First-principles data

According to AM05, Ta3Mo (P4/mmm) has a volume of 17 Å³ per atom.
According to PET-OMat-S (machine-learned potential), L12 Al3Y has an incompressibility of 72 GPa.
At the r2SCAN+rVV10, for the best-conducting or the mean polarisation level, Y2PCl2 (R-3m) shows a threshold energy for interband transitions to give ε″ = 1 (most conductive or averaged polarisation) of 2.23 eV and an energy ħω_pl of the lowest plasma resonance (highest-conductivity or mean polarisation) of 1.78 eV.
According to PBEsol, Mo3Ti (Pm-3n) has an electrical resistivity at 300 K of 40 uOhm cm.
At the r2SCAN level, SnFe4V3 (No. 139) shows a density ρ of 7.63 g/cc, a decomposition energy ΔEd (compound minus competing phases) of 133 meV/atom, a cohesive energy of 4.49 eV/atom and a DOS at the Fermi level of 0.83 per eV per atom.
According to r2SCAN with the coupling to phonons, Al2ThGe2 (No. 164) has an electronic specific heat coefficient γ calculated with r2SCAN of 8.44 mJ/(mol K²).
At the r2SCAN+rVV10 level, HgCsSbSe3 (No. 14) shows a ΔEf of -0.7 eV/atom.
According to HSE06+D3, InLiS2 (No. 115) has a calculated E_gap of 3.1 eV. In the lab, InLiS2 (Pna21) shows a band gap of 3.6 eV.
At the r2SCAN+rVV10 level, antifluorite Na2Se shows a ΔEf of -1.3 eV/atom. As measured, Na2Se (Fm-3m) has a formation enthalpy of -342 kJ/mol, or -1.18 eV/atom (298 K, thermochemical tables).
At the AM05 level, TaScO4 (No. 119) shows a harmonic mean of the directional hole effective masses of 1.768 mₑ.
According to r2SCAN, GeMoN2S (P3m1) has a net spin moment of 0.0 Bohr magnetons per atom.
At the PBE level, OsK2O2Cl4 (No. 139) shows a density ρ of 3.19 g/cc, a decomposition energy ΔEd (compound minus competing phases) of 6 meV/atom and a cohesive energy of 3.79 eV/atom. Measurements on it find a density of 3.42 g/cm³.
At the PBEsol+DMFT at 600 K with a fixed double counting, paramagnetic level, FeHf2Si2 (No. 71) (double counting: fixed, kelvin: 600) shows a paramagnetic DMFT band gap of 0.0 eV, an effective mass enhancement from dynamical mean-field theory of 1.4, a DMFT electronic specific heat coefficient per formula unit of 10.1 mJ/(mol K²), a largest persistent on-site moment along one axis in the paramagnetic DMFT solution of 0.5 μ_B and a largest unscreened (instantaneous) local moment along one axis within DMFT of 1.85 μ_B.
According to r2SCAN, LiPSe2 (No. 7) has a ΔEf of -0.6 eV/atom.
At the r2SCAN+rVV10 level, MnLiGeF7 (No. 143) shows a volume of 11 Å³ per atom.
At the PBE0 level, Lu5B3O12 (No. 176) shows a net spin moment of 0.0 Bohr magnetons per atom.
According to r2SCAN+U, Tc2MnBaO6 (No. 105) has a ΔEf of -2.1 eV/atom.
At the PBE level, GaLiO2 (No. 123) shows a density ρ of 5.21 g/cc, a decomposition energy ΔEd (compound minus competing phases) of 233 meV/atom and a cohesive energy of 4.40 eV/atom. Experimentally, GaLiO2 (orthorhombic, class 2mm, Pna21) has a density of 4.19 g/cm³.
According to SevenNet-l3i5+D3(BJ) (machine-learned potential), NbTa3Li4O12 (No. 146) has a volume of 11 Å³ per atom.
According to r2SCAN, Ga2Cu2La (No. 139) has a net spin moment of 0.0 Bohr magnetons per atom.
At the SevenNet-0+D3(BJ) (machine-learned potential) level, InGa5Te6 (Cm) shows an incompressibility of 25 GPa.
According to PET-OMAD-S (machine-learned potential), AlB2-type LuB2 (remark: without LO-TO splitting) has an ω_max(Γ) of 713 1/cm.
According to r2SCAN, Sr2LuNbO6 (I4mm) has a net spin moment of 0.0 Bohr magnetons per atom.
At the PBEsol level, NiSi3P4 (No. 121) (+2% biaxial strain in the (001) plane) shows a lattice constant a of 5.266 Å, a cell parameter along the c axis of 10.15 Å, a density ρ of 3.148 g/cc, a mean nearest-neighbour (NN) spacing of 2.205 Å, a smallest first-neighbour distance of phosphorus of 2.156 Å and a maximum distance from P to its first-shell neighbors of 2.296 Å. As measured, unstrained NiSi3P4 (I-42m) has a = 5.16, c = 10.35 Å (diffraction).